Computed values

HSE06 run on o-LiMnO2 finished: magnitude of the largest Mn magnetic moment within atomic spheres = 3.27 Bohr magnetons [experiment: ordered moment 3.69 μB (for Mn, 11 K, neutron powder diffraction)]
r2SCAN+U run on Ba2 La1 Mo1 O6 [C2/m] finished: La NQCC (absolute value) = 34.7 MHz, highest NQR transition frequency for La = 6.93 MHz, principal EFG component V_zz at the Mo site = 5.77 ×10²¹ V/m², Mo quadrupolar asymmetry parameter η_Q = 0.14, Mo NQCC (absolute value) = 3.07 MHz, highest NQR transition frequency for Mo = 0.917 MHz
r2SCAN+rVV10 run on Ba1 Ca4 Te5 [R-3m] finished: average volume per atom = 34 A^3/atom
PBEsol+DMFT run on rhombohedral LaNiO3, +2.4% uniaxial strain along [1-100] finished: computed band gap = 0.0 eV [experiment: unstrained LaNiO3 (R-3c): band gap 0 eV (a metal, no gap)]
r2SCAN with HSE06 band edges run on monoclinic NaSbS2, sodium antisite on the antimony site, in the growth that favours it most (remark: further charges may be stable) finished: formation energy E_f of the defect with charge 0 for a Fermi level at the top of the valence band = 0.71 eV, formation energy E_f of the defect with charge -2 for a Fermi level at the top of the valence band = 0.96 eV
r²SCAN run on SrYRh2 [P4/mmm] finished: Fermi-level DOS projected onto Sr 4d orbitals (per eV per Sr atom) = 0.31, Fermi-level DOS projected onto Y 4d orbitals (per eV per Y atom) = 0.31, Fermi-level DOS projected onto Rh 4d orbitals (per eV per Rh atom) = 0.31
r²SCAN run on Rh3 Ru1 Sc4 [I4/mmm] finished: mean imaginary part of the interband dielectric function from 800 to 2500 nm = 44
HSEsol run on ScRh4In3 [R-3m], +6.75% shear strain between [1-100] and [0001] (remark: doubtful: the average over energy may be far from the value at the Fermi level itself, and can even change the other way) finished: average DOS within approximately ±0.2 eV of the Fermi level = 0.340 states/eV per atom